First-principles data

crystal & space group & system & functional & remark & result & measured \\
\hline
LaLuS$_{2}$ & R$\bar{3}$m & - & HSE06 & - & lowest optical phonon at the zone centre (negative if imaginary) 82.19 cm⁻¹ & - \\
wurtsalt ZnZrN$_{2}$ & - & self-trapped electron polaron & r2SCAN & no self-trapped carrier was found & trapping energy 0.00 eV & - \\
Cs2MgVCl6 & P-3m1 & - & r2SCAN+U+rVV10 & - & field gradient Vzz (Cs) 3.56 ×10²¹ V/m²; field gradient's asymmetry (Cs) 0.00; quadrupole coupling size (Cs) 0.296 MHz; highest NQR line (Cs) 0.063 MHz; field gradient Vzz (Mg) -0.27 ×10²¹ V/m²; field gradient's asymmetry (Mg) 0.00 & - \\
I41/amd Sn(100) on Pm-3n V3Si(111) & - & - & r2SCAN+rVV10 & - & work of separation 3.00 J/m²; shortest distance across 2.74 Å; contact potential 0.321 eV & - \\
C$_{14}$H$_{14}$Cl$_{2}$CoN$_{4}$ & P2$_{1}$ & - & r2SCAN+rVV10 & - & distance to the next valence band of its spin 0.00 eV; distance to the valence top of the other spin 0.81 eV & - \\
KMo$_{3}$O$_{6}$(PO$_{4}$)$_{2}$ & P2$_{1}$/m & - & r2SCAN+U & - & volume 13.8 Å³/atom & volume = 13.54 Å³/atom (diffraction) \\
LiLa$_{2}$AuO$_{2}$S$_{2}$ & P$\bar{4}$m2 & - & GW (G₀W₀@HSE06) & - & calculated smallest direct gap 2.828 eV & - \\
RbV(HPO$_{3}$)$_{2}$ & Cmc2$_{1}$ & - & r2SCAN+U & - & magnetic moment 0.17 μB/atom & - \\
NiPdSi$_{2}$ & P2$_{1}$/m & - & r2SCAN & - & elastic constant (C44) 78.3 GPa; elastic constant (C55) 119 GPa; elastic constant (C66) 102 GPa; elastic constant (C15) -4.4 GPa; elastic constant (C25) -3.7 GPa; elastic constant (C35) -2.3 GPa & - \\
SnTaNbO$_{6}$ & Cm & - & r2SCAN & - & calculated least direct gap with spin-orbit coupling 2.81 eV & - \\
tetragonal β-Bi$_{2}$O$_{3}$ & - & - & r2SCAN & - & magnetic moment 0.00 μB/atom & - \\
MnRh$_{5}$Zn$_{2}$ & I4/mmm & - & r2SCAN & - & states at the Fermi level 0.82 per eV per atom & - \\
LaY$_{2}$Zr & R3m & - & r2SCAN & - & formation energy 0.10 eV/atom & - \\
CuWO$_{4}$(110) slab & P$\bar{1}$ & terminated by O over WO, from the bulk band edges & r2SCAN & - & surface electron affinity 6.08 eV & - \\
ZrTa$_{2}$S$_{2}$Se$_{4}$ & P3m1 & - & r2SCAN+D3(BJ) & - & volume 22.9 Å³/atom & - \\
Ca4Mn3O3(BO3)3(CO3) & P63 & - & r2SCAN+U & - & bulk over shear modulus 1.78; longitudinal sound speed 7.51 km/s; transverse sound speed 4.25 km/s; mean sound speed 4.73 km/s; Debye temperature 632 K; minimum lattice thermal conductivity 1.8 W/(m K) & - \\
AuSn(100) slab & Pnma & terminated by Au over Sn & r2SCAN & - & surface energy 0.69 J/m2 & - \\
Nb$_{2}$Ir$_{2}$SiGe & P$\bar{6}$m2 & - & MS-PBEl & - & formation energy -0.68 eV/atom & - \\
KPbIF$_{2}$ & Cmcm & - & r2SCAN & - & field gradient Vzz (I) -1.46 ×10²¹ V/m²; field gradient's asymmetry (I) 0.41; quadrupole coupling size (I) 24.3 MHz; highest NQR line (I) 7.08 MHz; field gradient Vzz (F) 4.54 ×10²¹ V/m²; field gradient's asymmetry (F) 0.67 & - \\
Na$_{3}$Ba(O$_{2}$)$_{4}$ & I4/mmm & - & r2SCAN & - & reflectance (450 nm) 3 %; reflectance (550 nm) 2 %; reflectance (633 nm) 13 %; reflectance (650 nm) 25 % & - \\
VB$_{2}$F$_{8}$ & C2/m & - & rVV10 & - & magnetic moment 0.27 μB/atom & - \\
Fm$\bar{3}$m ErAs (100)/P$\bar{3}$m1 Ba$_{3}$MgNb$_{2}$O$_{9}$ (01$\bar{1}$1) stack & - & - & r2SCAN+rVV10 with HSE06 band edges & this method failed a lab check: a barrier's change between two metals on one substrate; 4f levels left out & electron barrier 0.28 eV; hole barrier 3.98 eV & - \\
CaHgO$_{2}$ & R$\bar{3}$m & - & r2SCAN & - & calculated band gap 2.82 eV & - \\
GaTaO$_{4}$ & C2/m & - & HSE06 & - & calculated least direct gap 6.12 eV & - \\